CaFe2P2 in I4/mmm, No. 139; r²SCAN; isochoric heat capacity (50 K) 21.0 J/(mol K); isochoric heat capacity (100 K) 58.5 J/(mol K); isochoric heat capacity (200 K) 97.5 J/(mol K); isochoric heat capacity (298 K) 111.0 J/(mol K); isochoric heat capacity (600 K) 121.0 J/(mol K); isochoric heat capacity (1000 K) 123.5 J/(mol K)
Ba3Hf2O7 in I4/mmm; r²SCAN; isochoric heat capacity (50 K) 67 J/(mol K); isochoric heat capacity (100 K) 143 J/(mol K); isochoric heat capacity (200 K) 220 J/(mol K); isochoric heat capacity (298 K) 253 J/(mol K); isochoric heat capacity (600 K) 286 J/(mol K); isochoric heat capacity (1000 K) 294 J/(mol K)
K2TlBr3 in Immm, No. 71; r2SCAN+rVV10; isochoric heat capacity (50 K) 95.4 J/(mol K); isochoric heat capacity (100 K) 131.4 J/(mol K); isochoric heat capacity (200 K) 144.6 J/(mol K); isochoric heat capacity (298 K) 147.6 J/(mol K); isochoric heat capacity (600 K) 148.8 J/(mol K); isochoric heat capacity (1000 K) 149.4 J/(mol K)
half-Heusler YPdSb; r²SCAN; isochoric heat capacity (50 K) 27.9 J/(mol K); isochoric heat capacity (100 K) 55.5 J/(mol K); isochoric heat capacity (200 K) 69.0 J/(mol K); isochoric heat capacity (298 K) 72.3 J/(mol K); isochoric heat capacity (600 K) 74.1 J/(mol K); isochoric heat capacity (1000 K) 74.7 J/(mol K)
CaGa2 in P63/mmc; first-order quasi-harmonic phonons in HSE06 (with r2SCAN's k-mesh correction); mean linear thermal expansion at 300 K by HSE06 19.2 10⁻⁶/K; mean Grüneisen parameter at 300 K by HSE06 1.56; thermal pressure coefficient at 300 K by HSE06 2.87 MPa/K; Reuss bulk modulus at 300 K by HSE06 47.2 GPa; heat capacity at constant pressure at 300 K by HSE06 73.2 J/(mol K); volume at 300 K with vibrations by HSE06 21.69 Å³ per atom
Mg5Ta4O15 in P1, No. 1; r2SCAN, harmonic; ratio of the lowest phonon gap's upper edge to its lower (1 if there is no gap) by r2SCAN 1.02; zero-point energy by r2SCAN 72.5 meV per atom; vibrational entropy at 298 K by r2SCAN 403 J/(mol K)
Nb2Co3Zn2(0001) surface in R-3m, No. 166, film 6.3 angstroms in thickness; PBEsol+DMFT; electronic heat capacity coefficient γ 8.120 mJ/(mol K²)
La6N5 in C2/m, No. 12; r²SCAN; energy above hull 0.0 meV/atom; cohesive energy 5.73 eV/atom; states at Fermi level 0.31 per eV per atom; unenhanced Sommerfeld coefficient 8.1 mJ/(mol K²); density 6.70 g/cm³
HfCo2Ni in P4/mmm; r²SCAN; energy above hull 95 meV/atom; cohesive energy 5.35 eV/atom; states at Fermi level 0.54 per eV per atom; unenhanced Sommerfeld coefficient 5.08 mJ/(mol K²); density 11.53 g/cm³; formation energy with spin-orbit coupling -0.239 eV/atom
Sr2MgNi4Sn3 in P-4m2, No. 115; r²SCAN; energy above hull 77 meV/atom; cohesive energy 3.71 eV/atom; states at Fermi level 0.65 per eV per atom; unenhanced Sommerfeld coefficient 15.4 mJ/(mol K²); density 6.38 g/cm³; formation energy with spin-orbit coupling -0.345 eV/atom
BaGa2Se4 in Cccm; r2SCAN+rVV10; isochoric heat capacity (50 K) 69.3 J/(mol K); isochoric heat capacity (100 K) 121.8 J/(mol K); isochoric heat capacity (200 K) 156.8 J/(mol K); isochoric heat capacity (298 K) 165.9 J/(mol K); isochoric heat capacity (600 K) 172.2 J/(mol K); isochoric heat capacity (1000 K) 173.6 J/(mol K)
Au3Pd2In in P-6m2, on the lattice of Au3Ag2In; PBEsol+DMFT; electronic heat capacity coefficient γ 4.692 mJ/(mol K²)
Sr3Au4In2 in C2/m, No. 12; r²SCAN; energy above hull 22 meV/atom; cohesive energy 3.39 eV/atom; states at Fermi level 0.58 per eV per atom; unenhanced Sommerfeld coefficient 12.24 mJ/(mol K²); density 8.88 g/cm³; formation energy with spin-orbit coupling -0.746 eV/atom
LaNi2O4 in I41/a, No. 88; PBEsol+DMFT; electronic heat capacity coefficient γ 65.331 mJ/(mol K²)
CaRh2In in R-3m, No. 166; PBEsol+DMFT; electronic heat capacity coefficient γ 9.072 mJ/(mol K²)
CaPtGa3 in I4mm; r²SCAN; energy above hull 27 meV/atom; cohesive energy 3.98 eV/atom; states at Fermi level 0.37 per eV per atom; unenhanced Sommerfeld coefficient 4.30 mJ/(mol K²); density 7.64 g/cm³; formation energy with spin-orbit coupling -0.713 eV/atom
NbCuP2 in Pnma, No. 62; r²SCAN; energy above hull 91 meV/atom; cohesive energy 4.81 eV/atom; states at Fermi level 0.36 per eV per atom; unenhanced Sommerfeld coefficient 3.36 mJ/(mol K²); density 6.26 g/cm³
La4RhPd2 in Cm, No. 8; r²SCAN; energy above hull 51 meV/atom; cohesive energy 4.89 eV/atom; states at Fermi level 0.74 per eV per atom; unenhanced Sommerfeld coefficient 12.18 mJ/(mol K²); density 7.37 g/cm³
Ni3Sn2 with Ga substituted for 2 of the 8 Sn atoms; r²SCAN; volume change on forming from the elements -13.2 %; heat of formation -0.279 eV/atom; energy above competing phases 0.013 eV/atom
MnSb3(PO4)4 in Pm; r2SCAN+U; energy above hull 86 meV/atom; states at Fermi level 0.15 per eV per atom; unenhanced Sommerfeld coefficient 8.4 mJ/(mol K²); density 4.16 g/cm³; formation energy with spin-orbit coupling -2.097 eV/atom
melt-quenched amorphous As30Te25Se45 (at.%); r2SCAN+rVV10 (remark: a learned potential made the glass); vibrational entropy at 300 K 5.38 k_B per atom; zero-point energy 23.3 meV/atom
La2Pd4AuAs3 in P-4m2; r²SCAN; energy above hull 61 meV/atom; cohesive energy 4.54 eV/atom; states at Fermi level 0.46 per eV per atom; unenhanced Sommerfeld coefficient 10.9 mJ/(mol K²); density 9.35 g/cm³; formation energy with spin-orbit coupling -0.913 eV/atom
MgWFe4 in F-43m, No. 216; r²SCAN; energy above hull 199 meV/atom; cohesive energy 4.52 eV/atom; states at Fermi level 0.51 per eV per atom; unenhanced Sommerfeld coefficient 7.26 mJ/(mol K²); density 9.15 g/cm³; formation energy with spin-orbit coupling 0.204 eV/atom
tetragonal barium molybdate (BaMoO4); r²SCAN; density at 300 K 4.84 g/cm³; static bulk modulus 63 GPa; bulk modulus at 0 K 62 GPa; bulk modulus at 300 K 60 GPa; heat capacity at constant pressure at 300 K 117.6 J/(mol K); specific heat at 300 K 0.395 J/(g K) [observed: density = 4.975 g/cm³ (298 K), bulk modulus = 56 GPa (scheelite, high-pressure synchrotron powder X-ray diffraction), heat capacity = 114.7 J/(mol K) (298 K)]
Zr2VAl3 in R-3m, No. 166; PBEsol+DMFT; electronic heat capacity coefficient γ 25.080 mJ/(mol K²)
V2Fe5Pt in C222; PBEsol+DMFT; electronic heat capacity coefficient γ 56.136 mJ/(mol K²)
α-Zr2N2S; PET-OMAD-S (machine-learned potential); entropy at 298.15 K 95.60 J/(mol K)
Sr3RuO6 in C2/m, No. 12; PBEsol+DMFT; electronic heat capacity coefficient γ 63.92 mJ/(mol K²)
Hf2Cr3Al in R-3m; r²SCAN; energy above hull 115 meV/atom; cohesive energy 4.52 eV/atom; states at Fermi level 0.80 per eV per atom; unenhanced Sommerfeld coefficient 11.28 mJ/(mol K²); density 8.90 g/cm³; formation energy with spin-orbit coupling -0.061 eV/atom
La2Cu3Ge5 in Ibam, No. 72; r²SCAN; energy above hull 64 meV/atom; cohesive energy 4.40 eV/atom; states at Fermi level 0.31 per eV per atom; unenhanced Sommerfeld coefficient 7.4 mJ/(mol K²); density 7.36 g/cm³
Ti6Co5Pt in Immm, No. 71; r²SCAN; energy above hull 13 meV/atom; cohesive energy 5.28 eV/atom; states at Fermi level 0.68 per eV per atom; unenhanced Sommerfeld coefficient 19.3 mJ/(mol K²); density 7.79 g/cm³; formation energy with spin-orbit coupling -0.496 eV/atom
alpha-Li2MnSnS4; r²SCAN; vibrational entropy (50 K) 24.0 J/(mol K); vibrational entropy (100 K) 69.6 J/(mol K); vibrational entropy (200 K) 156.8 J/(mol K); vibrational entropy (298 K) 222.4 J/(mol K); vibrational entropy (600 K) 352.8 J/(mol K); vibrational entropy (1000 K) 452.8 J/(mol K)